Compound & Symmetry & observed & Method & Atomic volume [Å³/atom] \\
\hline
Ti$_{8}$N & P4$_{2}$/mnm, #136 & - & HISS & 15.6 \\
MoO$_{3}$ & Cmcm, #63 & MoO3 (Pnma): volume = 12.69 Å³/atom (diffraction) & rev-vdW-DF2 & 12.7 \\